Calculated properties

[r²SCAN with HSE06 band edges] monoclinic AlNbO₄ (#12), Tb on the Nb site (Tb_Nb) (remark: further charges may be stable; 4f levels left out): acceptor level (0/−1) above Ev = 2.27 eV, acceptor level (0/−1) below Ec = 2.40 eV, double acceptor level (−1/−2) above Ev = 2.78 eV, double acceptor level (−1/−2) below Ec = 1.89 eV
[r²SCAN+rVV10 with HSE06 band edges] CH10AlFN2O6P2 (Cmcm), O on F's site, in equilibrium with the phases into which the crystal would decompose (remark: further charges may be stable): defect formation enthalpy with the Fermi energy at midgap = 2.36 eV
[r²SCAN] Y2MgAg4Al3 (P-4m2): color coordinate L* = 76, a* value = 12, b* = 9, CIELAB chroma C* = 15
[r²SCAN+rVV10 with HSE06 band edges] anti-CdCl2-type Cs₂O (#166), Sr on the Cs site (Sr_Cs), in the growth regime where the defect forms most readily: formation energy at the VBM for charge state +1 = -0.82 eV, formation energy at the VBM for charge state 0 = 0.91 eV, formation energy at the VBM for charge state -1 = 3.82 eV
[r²SCAN] Ta₃C (#166): shear modulus μ = 52.7 GPa, E-modulus = 147 GPa, negative ratio of transverse to axial strain = 0.40, density ρ = 15.3 g/cm^3, bulk modulus (K) = 243 GPa, elastic anisotropy (universal index) = 61
[HSE] CoPdF₆ (#148): largest magnitude of the magnetisation integrated over one Co-centred atomic sphere = 2.65 μ_B
[r²SCAN+rVV10] Zr₂O₂SeS (#4): compression modulus = 141 GPa
[r²SCAN+rVV10] a-Zn₂₃Sn₁₈O₅₉ (remark: a learned potential made the glass): density ρ = 6.14 g/cm^3
[r²SCAN shifted to the HSE06 gap] LuF₃ (#221): direct absorption edge (α = 10 μm⁻¹) = 10.63 eV, direct absorption coefficient at 589 nm = 0.00 per μm, theoretical maximum power conversion efficiency of a 0.5 μm thick solar cell from direct absorption = 0.0 %
[r²SCAN] Hg₂Zn₂SSe₃ (#160): lowest optical phonon frequency at Γ (imaginary shown as negative) = 15.85 cm⁻¹
[r²SCAN+rVV10] β-Hg₂MoO₄: magnetic moment per atom = 0.00 μB per atom
[r²SCAN] GaTiSbO₆ (#102): rms atomic displacement of gallium per Cartesian direction at 0 K = 0.036 Å, rms atomic displacement of titanium per Cartesian direction at 0 K = 0.039 Å, rms atomic displacement of antimony per Cartesian direction at 0 K = 0.028 Å, rms atomic displacement of oxygen per Cartesian direction at 0 K = 0.052 Å
[PET-MAD-S 1.6+D3(BJ) (machine-learned potential)] bismuthinite (Bi2S3) (Pnma), at 6 GPa: cell volume per atom = 22.2 Å^3/atom; vs observed: Bi2S3 (Pnma) at ambient pressure: volume 25.36 Å³/atom (diffraction)
[r²SCAN] Sr₅Ge₇ (#189): spectral position of the reflectivity minimum = 740 nm, reflectance at the dip = 31 %
[GGA-PBEsol] Pb₂CGe (#156): electronic DOS in a window of about ±0.4 eV centered on the Fermi energy = 0.367 states/eV per atom, Voigt–Reuss–Hill shear modulus = 18.75 GPa, aggregate Young's modulus Y (VRH) = 50.61 GPa, elastic modulus C11 = 79.39 GPa, elastic modulus C12 = 39.43 GPa, elastic modulus C13 = 44.10 GPa
[r²SCAN] Cs2NaPuF6 (Fm-3m): local magnetic moment on Pu = 4.36 μ_B